Simulation summary

Calculations on Al1 Nb1 (P2₁/m) with DFT-r2SCAN yield a lowest zone-center optical phonon frequency (negative if imaginary) of 162.6 1/cm, an average linear thermal expansion coefficient at 300 K of 7.206 ×10⁻⁶ K⁻¹, a macroscopic Grüneisen parameter at 300 K of 1.442, a heat capacity at 300 K under constant pressure of 45.90 J/(mol K) and an entropy (298.15 K) of 51.88 J/(mol K).

Calculations on Ga2AlP2N (Cm) with DFT-PBEsol yield a lowest zone-center optical phonon frequency (negative if imaginary) of 109.1 1/cm, an average linear thermal expansion coefficient at 300 K of 4.849 ×10⁻⁶ K⁻¹, a macroscopic Grüneisen parameter at 300 K of 0.755, a heat capacity at 300 K under constant pressure of 122.64 J/(mol K) and an entropy (298.15 K) of 133.14 J/(mol K).

Calculations on MoRh (P4/mmm) with DFT-r2SCAN yield a lowest zone-center optical phonon frequency (negative if imaginary) of 148.5 1/cm, an average linear thermal expansion coefficient at 300 K of 7.396 ×10⁻⁶ K⁻¹, an in-plane (⊥ c) coefficient of linear thermal expansion at 300 K of 6.374 ×10⁻⁶ K⁻¹, a linear expansion coefficient α∥c at 300 K of 9.440 ×10⁻⁶ K⁻¹, a macroscopic Grüneisen parameter at 300 K of 2.359 and a heat capacity at 300 K under constant pressure of 48.62 J/(mol K).

Experimentally, HgS (P3221) has a linear thermal expansion coefficient of 17.9 10⁻⁶/K (cinnabar, in the basal plane, 313 K), a linear thermal expansion coefficient of 18.1 10⁻⁶/K (in the basal plane, 293 to 473 K), a linear thermal expansion coefficient of 18.8 10⁻⁶/K (cinnabar (α), along c, 293 to 473 K) and a heat capacity of 48.4 J/(mol K) (298.15 K, evaluated compilation). Calculations on cinnabar (HgS) (P3₂21) with DFT-r2SCAN yield a lowest zone-center optical phonon frequency (negative if imaginary) of 35.79 1/cm, an average linear thermal expansion coefficient at 300 K of 23.05 ×10⁻⁶ K⁻¹, an in-plane (⊥ c) coefficient of linear thermal expansion at 300 K of 22.80 ×10⁻⁶ K⁻¹, a linear expansion coefficient α∥c at 300 K of 23.54 ×10⁻⁶ K⁻¹, a macroscopic Grüneisen parameter at 300 K of 0.779 and a heat capacity at 300 K under constant pressure of 47.32 J/(mol K).

Calculations on Al7 Rh1 (P4/mmm) with DFT-PBEsol yield a lowest zone-center optical phonon frequency (negative if imaginary) of 79.60 1/cm, an average linear thermal expansion coefficient at 300 K of 16.86 ×10⁻⁶ K⁻¹, a macroscopic Grüneisen parameter at 300 K of 2.227, a heat capacity at 300 K under constant pressure of 188.32 J/(mol K) and an entropy (298.15 K) of 219.28 J/(mol K).

With DFT-r2SCAN, we obtain for Cd3 Mg2 S5 (I4̄m2) a lowest zone-center optical phonon frequency (negative if imaginary) of 45.13 1/cm, an average linear thermal expansion coefficient at 300 K of 3.846 ×10⁻⁶ K⁻¹, a macroscopic Grüneisen parameter at 300 K of 0.452, a heat capacity at 300 K under constant pressure of 226.6 J/(mol K) and an entropy (298.15 K) of 324.1 J/(mol K).

When BPO4 (I-4) at ambient pressure is measured, the linear thermal expansion coefficient is 9 10⁻⁶/K (298 to 1273 K). Calculations on cristobalite-type BPO₄ (I4̄) (at a pressure of 8 GPa) with DFT-PBEsol yield a lowest zone-center optical phonon frequency (negative if imaginary) of 269.5 1/cm, an average linear thermal expansion coefficient at 300 K of 5.814 ×10⁻⁶ K⁻¹, a macroscopic Grüneisen parameter at 300 K of 0.609, a heat capacity at 300 K under constant pressure of 76.80 J/(mol K) and an entropy (298.15 K) of 59.016 J/(mol K).

Calculations on O4 Si1 Sn1 (Cmmm) with DFT-PBEsol yield a lowest zone-center optical phonon frequency (negative if imaginary) of 135.0 1/cm, an average linear thermal expansion coefficient at 300 K of 4.260 ×10⁻⁶ K⁻¹, a macroscopic Grüneisen parameter at 300 K of 1.073, a heat capacity at 300 K under constant pressure of 102.60 J/(mol K) and an entropy (298.15 K) of 85.32 J/(mol K).

With DFT-PBEsol, we obtain for C1 Hf3 N3 Ta1 (Pm3̄m) a lowest zone-center optical phonon frequency (negative if imaginary) of 131.2 1/cm, an average linear thermal expansion coefficient at 300 K of 6.886 ×10⁻⁶ K⁻¹, a macroscopic Grüneisen parameter at 300 K of 2.136, a heat capacity at 300 K under constant pressure of 159.04 J/(mol K) and an entropy (298.15 K) of 184.40 J/(mol K).

With PET-OMAD-S (machine-learned potential), we obtain for In1 N2 Y1 (I4₁/amd) a lowest zone-center optical phonon frequency (negative if imaginary) of 121.9 1/cm, an average linear thermal expansion coefficient at 300 K of 9.392 ×10⁻⁶ K⁻¹, an in-plane (⊥ c) coefficient of linear thermal expansion at 300 K of 8.475 ×10⁻⁶ K⁻¹, a linear expansion coefficient α∥c at 300 K of 11.22 ×10⁻⁶ K⁻¹, a macroscopic Grüneisen parameter at 300 K of 1.786 and a heat capacity at 300 K under constant pressure of 85.16 J/(mol K).

Calculations on Cu3 Nb1 (P4/mmm) with DFT-PBEsol yield a lowest zone-center optical phonon frequency (negative if imaginary) of 131.3 1/cm, an average linear thermal expansion coefficient at 300 K of 11.76 ×10⁻⁶ K⁻¹, a macroscopic Grüneisen parameter at 300 K of 1.948, a heat capacity at 300 K under constant pressure of 97.68 J/(mol K) and an entropy (298.15 K) of 131.84 J/(mol K).

Calculations on In1 Pd1 Ti6 (Pm3̄) with PET-OMAD-S (machine-learned potential) yield a lowest zone-center optical phonon frequency (negative if imaginary) of 119.2 1/cm, an average linear thermal expansion coefficient at 300 K of 11.47 ×10⁻⁶ K⁻¹, a macroscopic Grüneisen parameter at 300 K of 1.753, a heat capacity at 300 K under constant pressure of 191.68 J/(mol K) and an entropy (298.15 K) of 258.08 J/(mol K).

In the lab, Cu1 Se2 Tl1 (I-42d) shows a standard entropy of 180 J/(mol K) (at 298 K, by electromotive force measurements). With DFT-PBEsol, we obtain for Cu1 Se2 Tl1 (P4̄m2) a lowest zone-center optical phonon frequency (negative if imaginary) of 42.53 1/cm, an average linear thermal expansion coefficient at 300 K of 7.096 ×10⁻⁶ K⁻¹, a macroscopic Grüneisen parameter at 300 K of 0.750, a heat capacity at 300 K under constant pressure of 96.76 J/(mol K) and an entropy (298.15 K) of 171.52 J/(mol K).

Calculations on Al1 B1 N2 (Pmc2₁) with DFT-PBEsol yield a lowest zone-center optical phonon frequency (negative if imaginary) of 251.3 1/cm, an average linear thermal expansion coefficient at 300 K of 3.256 ×10⁻⁶ K⁻¹, a macroscopic Grüneisen parameter at 300 K of 0.983, a heat capacity at 300 K under constant pressure of 51.36 J/(mol K) and an entropy (298.15 K) of 30.480 J/(mol K).

Calculations on Rb1 Te1 (Pbam) with DFT-PBEsol yield a lowest zone-center optical phonon frequency (negative if imaginary) of 18.14 1/cm, an average linear thermal expansion coefficient at 300 K of 39.64 ×10⁻⁶ K⁻¹, a macroscopic Grüneisen parameter at 300 K of 1.648, a heat capacity at 300 K under constant pressure of 52.20 J/(mol K) and an entropy (298.15 K) of 107.72 J/(mol K).

Calculations on Al1 In1 Se2 (Cc) with DFT-PBEsol yield a lowest zone-center optical phonon frequency (negative if imaginary) of 36.68 1/cm, an average linear thermal expansion coefficient at 300 K of 18.67 ×10⁻⁶ K⁻¹, a macroscopic Grüneisen parameter at 300 K of 0.891, a heat capacity at 300 K under constant pressure of 94.96 J/(mol K) and an entropy (298.15 K) of 166.00 J/(mol K).